Calculated properties

Task: estimate the RS-DDH result for Mg4SbPN6 [Cm].
Answer: calculated direct gap E_g,dir 4.478 eV

Q: What does r2SCAN meta-GGA give for Zn2CdMgSe4 [Amm2]?
A: The calculated direct gap E_g,dir is 1.742 eV.

Task: estimate the AM05 result for HfSiC2 [Pmc2_1] (remark: doubtful: the gap is so narrow that the bands may be crossed or inverted).
Answer: calculated direct gap E_g,dir 0.538 eV

Q: What does DD-r2SCANH give for Ca2LiPSe [P4/mmm] (-1.5% (001) biaxial strain)?
A: The calculated direct gap E_g,dir is 2.613 eV.

Q: What does optB88-vdW give for fluorite-type SrCl2 [Fm-3m] (-4.5% biaxial strain in the (001) plane, other dimensions held)?
A: The calculated direct gap E_g,dir is 5.220 eV.
In experiments on unstrained SrCl2 (Fm-3m), the band gap is 7.5 eV.

Q: What does HSE06 hybrid DFT give for In6S7 [P21/m] (-0.8% uniaxial strain along [010])?
A: The calculated direct gap E_g,dir is 0.831 eV.
Measurements on unstrained In6S7 (P21/m) find a band gap of 0.75 eV (intrinsic dark conductivity).

Task: estimate the HSE06 hybrid DFT result for Zn2BaO3 [Immm].
Answer: calculated direct gap E_g,dir 3.677 eV

Task: estimate the DFT-LDA result for ilmenite TiCdO3 (at 2 gigapascals).
Answer: calculated direct gap E_g,dir 3.036 eV
As measured, TiCdO3 (R-3) has a band gap of 4.0 eV (film, 151.04 nm, UV-Vis transmission).

Q: What does HSE06 hybrid DFT give for Cu2CeK2S4 [C2/m]?
A: The calculated direct gap E_g,dir is 1.733 eV.

Q: What does HSEsol give for C7H3F2P [P2_1/m]?
A: The calculated direct gap E_g,dir is 3.610 eV.

Task: estimate the AM05 result for chalcopyrite AlAgS2 [I-42d] (-2% (100) biaxial strain).
Answer: calculated direct gap E_g,dir 1.965 eV
Experimentally, unstrained AlAgS2 (chalcopyrite, I-42d) has a band gap of 3.13 eV.

Q: What does GW (G₀W₀@r2SCAN) give for ordered Rb2Se0.5Te0.5 [R-3m] (-1.2% (11-20) biaxial strain)?
A: The calculated direct gap E_g,dir is 3.461 eV.

Q: What does HSE06 hybrid DFT give for Ag2HgSiS4 [I-42m]?
A: The calculated direct gap E_g,dir is 1.705 eV.

Q: What does DD-r2SCANH give for VNO2F6 [Cmmm] (at 2 gigapascals)?
A: The calculated direct gap E_g,dir is 7.496 eV.

Q: What does HSE06 hybrid DFT give for wolframite-type ScNbO4 [P2/c]?
A: The calculated direct gap E_g,dir is 5.173 eV.
In experiments on ScNbO4 (P2/c), the band gap is 4.8 eV (monoclinic wolframite-type, powder, UV-vis diffuse reflectance).

Task: estimate the DFT-LDA result for gamma-InSe.
Answer: calculated direct gap E_g,dir 0.180 eV
As measured, it has a smallest direct gap of 1.35 eV (rhombohedral).

Task: estimate the HSE06+D3(BJ) result for PdTe2Br6 [P-1] (at 8 gigapascals).
Answer: calculated direct gap E_g,dir 1.861 eV and harmonic mean of the directional hole effective masses 0.705 m0

Task: estimate the WC result for B2PSb [R3m] (+1% uniaxial strain along [0001]).
Answer: calculated direct gap E_g,dir 1.002 eV

Task: estimate the HISS result for NaInSe2 [P-3m1] (-3% biaxial strain in the (0001) plane).
Answer: calculated direct gap E_g,dir 2.568 eV

Task: estimate the r2SCAN0 result for VNb3S10 [Pm].
Answer: calculated direct gap E_g,dir 1.744 eV

Task: estimate the optPBE-vdW result for ScNa2SbSe2S2 [P2/m].
Answer: calculated direct gap E_g,dir 1.541 eV

Q: What does rVV10 give for Sb6S3Se2Te4 [Cm] (remark: doubtful: the gap is so narrow that the bands may be crossed or inverted)?
A: The calculated direct gap E_g,dir is 0.162 eV.

Q: What does WC give for C4H9NO2Se [P-1] (at 6 GPa)?
A: The calculated direct gap E_g,dir is 3.374 eV.

Q: What does rev-vdW-DF2 give for SiSbH [R3m]?
A: The calculated direct gap E_g,dir is 1.728 eV.

Task: estimate the B3PW91 result for CsCu2P [I41/amd].
Answer: calculated direct gap E_g,dir 2.536 eV

Q: What does DFT-LDA give for a sheet of W2S2SeTe?
A: The calculated direct gap E_g,dir is 1.464 eV.

Task: estimate the r2SCAN meta-GGA result for LuFrTe2 [P6_3/mmc].
Answer: calculated direct gap E_g,dir 2.003 eV

Task: estimate the HSE06 hybrid DFT result for Al2TeSe4 [I4/m] (-2% uniaxial strain along [110]).
Answer: calculated direct gap E_g,dir 2.624 eV

Task: estimate the HSE06 hybrid DFT result for Mg2PbCdO4 [Pmm2].
Answer: calculated direct gap E_g,dir 2.852 eV

Q: What does DFT (PBEsol) give for InSc2Y3N6 [Cmmm]?
A: The calculated direct gap E_g,dir is 0.480 eV.

Task: estimate the GW (G₀W₀@r2SCAN) result for ZnAgSO4F [C2/c] (at the lattice parameters of NaZnSO4F).
Answer: calculated direct gap E_g,dir 5.625 eV

Task: estimate the HSE06@PBE result for Al2InPAs2 [I-4m2] (at the lattice parameters of GaAl2PAs2).
Answer: calculated direct gap E_g,dir 2.081 eV